DFT results

1. CuScTe2 [R3m]: hybrid DFT (HSE06) calculated band gap E$_g$ 0.98 eV
2. AlGa$_4$P$_3$As$_2$(11$\bar{2}$0) slab [No. 160], thickness t = 7.8 Å: hybrid DFT (HSE06) calculated smallest valence-to-conduction band gap at the same k-point 2.256 eV
3. SnMg$_3$Tl$_4$F$_{12}$ [No. 229]: r2SCAN shifted to the HSE06 gap photon energy at which the direct absorption coefficient reaches 10 μm⁻¹ 4.44 eV, optical absorption coefficient for vertical transitions at a wavelength of 589 nm 0.00 per μm, ideal solar cell efficiency for a 0.5 μm thick absorber with direct absorption only 0.0 %
4. germanium(IV) oxide [No. 12], [001] axis strained by +1%, remaining dimensions unchanged: hybrid DFT (HSE06) calculated band gap E$_g$ 5.55 eV [measured: unstrained GeO2 (rutile, P42/mnm): band gap = 4.6 eV (single crystal, spectroscopic ellipsometry)]
5. Zr$_2$BaAs$_2$O [No. 123]: DFT (r2SCAN) Re ε$_r$ at 633 nm wavelength 5.7, imaginary part of the relative permittivity at 633 nm 6.5
6. CdSnSe$_2$ [No. 160]: rev-vdW-DF2 (remark: doubtful: two programs disagree under rev-vdW-DF2) volume per atom 30.5 Å^3/atom
7. ScFeCaO$_4$ [No. 129]: r2SCAN+U net magnetic moment μ 0.00 μ_B/atom
8. amorphous ZrO2, Eu on Zr's site, mean over sites: hybrid DFT (HSE06) (remark: this method missed its lab check; a learned potential made the glass) ε$_{vert}$(0→-1) − E$_{VBM}$ 2.69 eV, vertical transition level (0 → -1), depth below the conduction band minimum 2.57 eV, ε$_{vert}$(-1→-2) − E$_{VBM}$ 5.05 eV, vertical transition level (-1 → -2), depth below the conduction band minimum 0.16 eV, ε$_{vert}$(-2→-1) − E$_{VBM}$ 3.11 eV, vertical transition level (-2 → -1), depth below the conduction band minimum 2.10 eV
9. spinel zinc iron oxide [No. 227]: hybrid DFT (HSE06) (remark: the highest polar mode's) zone-center transverse-optic mode frequency ω$_{TO}$ 527 cm^-1
10. Sr$_2$BaTeO$_6$ [No. 14]: DFT (r2SCAN) G 44.5 GPa, Young's modulus 116 GPa, Poisson's coefficient ν 0.30, ρ$_{calc}$ 5.60 g/cm^3, bulk modulus (K) 97.5 GPa, universal anisotropy 0.33
11. SnSi$_3$ [No. 187], [0001] axis strained uniaxially by +0.5%: DFT-PBEsol average DOS within approximately ±0.2 eV of the Fermi level 0.122 states/eV per atom, E$_{strained}$ − E$_{unstrained}$ 0.282 meV atom⁻¹, uniaxial stress (tension positive) 0.756 GPa
12. Ga$_3$Cu$_4$Sc$_2$ [No. 64]: DFT (r2SCAN) ρλ figure of merit along the worst transport axis 20.0 ×10⁻¹⁶ Ω m²
13. Sn$_2$InSc$_2$ [No. 127]: DFT (r2SCAN) perceptual lightness L* 80, CIELAB a* -2, b* value 2, C* 3
14. Au$_2$TeS [No. 8]: HSE06 with spin–orbit coupling thermoelectric power of the undoped crystal at 300 K -20 uV/K, thermoelectric power of the undoped crystal at 600 K -27 uV/K, thermoelectric power of the undoped crystal at 900 K -31 uV/K
15. GaRh$_4$Mg$_3$ [No. 123]: DFT (r2SCAN) C$_{11}$ 256 GPa, C$_{12}$ 86.8 GPa, C$_{13}$ 102 GPa, C$_{33}$ 228 GPa, C$_{44}$ 87.4 GPa, C$_{66}$ 67.1 GPa
16. Pb0.257Ge0.743Te [Fm-3m], random alloy: r2SCAN+rVV10 (remark: The cell didn't keep the structure that is given, since the atoms of one kind of site moved 0.17 Å together, so its values are those of a distorted form) volume per atom 29.5 Å^3/atom
17. Sc$_5$As$_4$S [No. 71]: DFT (r2SCAN) incompressibility 94 GPa
18. Li4Pu3SbS8 [R-3m]: DFT (r2SCAN) net magnetic moment μ 0.94 μ_B/atom
19. Os$_4$TaHfSc$_2$ [No. 166]: DFT (r2SCAN) ρ$_{calc}$ 15.34 g/cm^3, E$_{hull}$ (compound itself excluded from the hull) -9 meV atom⁻¹, E$_{coh}$ 7.49 eV atom⁻¹, D(E$_F$) 0.26 per eV per atom
20. CsRb2K3Cl6 [C2/m]: r2SCAN+rVV10 per-atom electron population of the occupied Cl(3p) states 5.8, occupied Cl 3p band centre relative to the VBM -0.38 eV
21. In$_4$As$_2$PSb [No. 82]: DFT-PBEsol lowest optical phonon frequency at Γ (imaginary shown as negative) 47.26 cm^-1
22. Cs3PaCl8 [I-42m]: r2SCAN+rVV10 effective mass of holes in the a–b plane 11 mₑ, hole effective mass along the c axis 7.8 mₑ
23. TiSnSe$_4$ [No. 12]: rev-vdW-DF2 average DOS within approximately ±0.2 eV of the Fermi level 0.365 states/eV per atom
24. Zn$_{17}$Zr$_3$ [No. 204]: DFT (r2SCAN) G 62 GPa, Young's modulus 154 GPa